DFT results

At the r2SCAN+U+rVV10 level, triclinic MoCsH₂Br₈ (P-1) shows a valence-band effective DOS at 300 K of 1.3e+20 cm^-3, an energy separation to the next valence band of the same spin of 0.01 eV and an E_VBM − E_VBM(opposite spin) of 0.10 eV.
According to r2SCAN+rVV10, rhombohedral Sn₂CaN₂ (R-3m) (temperature: 300 K) has a frequency at 50% cumulative lattice thermal conductivity of 71 cm-1 and a frequency at 90% cumulative lattice thermal conductivity of 202 cm-1.
According to HSE06, tetragonal Hg₂Pt (P4/mmm) has a Debye temperature of 176 K. Measurements on Hg2Pt (P4/mmm) find a Debye temperature of 167 K (tetragonal, from two-phase Hg63Pt37 sample, Mössbauer recoil-free fraction).
According to r2SCAN, tetragonal NbLaAsO (P4/nmm) has an average La Bader charge of 2.00 e, an average Nb Bader charge of 0.76 e, an average As Bader charge of -1.41 e and an average O Bader charge of -1.34 e.
According to r2SCAN, a tetragonal BeRe₂(103) slab (I4/mcm) has a work function of 4.6 eV.
At the r2SCAN level, LBO (LiB₃O₅) (Pna2₁) shows a lattice parameter a of 8.390 Å and a b of 7.353 Å. Experimentally, it has a = 8.501, b = 7.404, c = 5.211 Å (198 K, diffraction, on the paper's own axes).
According to r2SCAN+rVV10, monoclinic Ga₂Te₂Se (Cc) has a Pugh ratio (K/G) of 1.67, a longitudinal sound velocity of 3.19 km s⁻¹, a speed of sound (transverse waves) of 1.84 km s⁻¹, an average acoustic velocity of 2.04 km s⁻¹, a Debye temperature of 197 K and a lower limit of lattice thermal conductivity of 0.40 W/(m·K).
At the r2SCAN level, ScPSe (P4/nmm) shows a ΔHf of -1.4 eV per atom.